* cubic Ba2BiTaO6: GGA-PBEsol a 8.574 Å, ρ_calc 8.015 g/cc, mean NN distance 2.226 Å, minimum pair distance r_min around Bi sites 2.303 Å
* LaPd2GeSb (P4/nmm): HSE theoretical energy band gap 0.00 eV
* SrPdO3 (P63mc): r²SCAN Pd 4d orbital occupancy per atom 7.9, occupied Pd 4d band centre relative to the VBM -3.99 eV, O 2p orbital occupancy per atom 5.0, occupied O 2p band centre relative to the VBM -2.78 eV
* LiGdSe2 (#166): r²SCAN bulk modulus K 43 GPa
* Al2B5N7 (#8), neutral vacancy on the N sublattice (VN) (site 1 of 4), supercell size: 70 atoms, reference: pure elements: rVV10 formation energy 4.55 eV
* Mn4Ir7Ge6 (#229): r²SCAN Mn 3d orbital occupancy per atom 5.4, band center ε_3d − E_F of occupied Mn states -3.37 eV, Ir 5d orbital occupancy per atom 8.1, band center ε_5d − E_F of occupied Ir states -3.12 eV, Ge 4s orbital occupancy per atom 1.5, band center ε_4s − E_F of occupied Ge states -9.37 eV
* Ni6CoPt (P-6m2): BEEF-vdW D(E) averaged from about 0.4 eV below to about 0.4 eV above E_F 1.547 states/eV per atom, spin polarization around the Fermi energy -71.59 %, highest spin moment of any atom 1.895 μ_B, alloy formation enthalpy from the P63/mmc parent compounds Ni3Pt and Ni3Co 13.21 meV/atom
* RuRh5B4 (C2/m): r²SCAN E_f -0.33 eV/atom
* Zr5In2Ge2 (#64): r²SCAN principal component of the electric field gradient at the indium site 13.8 ×10²¹ V/m², EFG asymmetry (In) 0.13, modulus of the indium nuclear quadrupole coupling e²Qq/h 258 MHz, highest nuclear quadrupole resonance frequency of indium 43.0 MHz, principal component of the electric field gradient at the germanium site 6.24 ×10²¹ V/m², EFG asymmetry (Ge) 0.11
* fergusonite-type neodymium orthotantalate: r2SCAN shifted to the HSE06 gap zero-frequency electronic refractive index 2.03, ion-clamped dielectric constant 4.13, real refractive index (589 nm) 2.07, long-wavelength birefringence 0.077, Δn at 589 nm 0.083, Abbe value 43 [observed: electronic permittivity = 4.57 (M-type fergusonite, I2/a, ceramic, 300 K, infrared reflectivity fit)]
* SrPd3Ag2 (#191): r²SCAN λ_ep 0.23, relative contribution of the three lowest phonon branches to λ 44 %, superconducting critical temperature T_c 0.00 K, anisotropic T_c 0.00 K, Sommerfeld constant γ including the electron-phonon factor (1 + λ) 5.8 mJ/(K² mol of formula units), total DOS at the Fermi level (both spins) 0.34 per eV per atom
* LaNiSiN (#129): SevenNet-0 (machine-learned potential) bulk modulus K 136 GPa
* Hf4NbZn5(101) surface (#123), 9.8 Å thick layer: GGA-PBEsol surface energy γ 2.08 J m⁻²
* HfTeSe (#12): r2SCAN+rVV10 Hf 5d orbital occupancy per atom 2.7, Te 5s orbital occupancy per atom 1.8, occupied Te 5s band centre relative to the VBM -11.16 eV, Te 5p orbital occupancy per atom 4.4, occupied Te 5p band centre relative to the VBM -2.64 eV, Se 4p orbital occupancy per atom 4.5
* Bi4Ru2O11 (#2): r²SCAN energy offset ΔE to the next same-spin valence band 0.00 eV
* ZrNiCuSi2 (#119), uniaxial strain ε = +1.2% along [100]: r²SCAN cell volume per atom 13.9 Å3/atom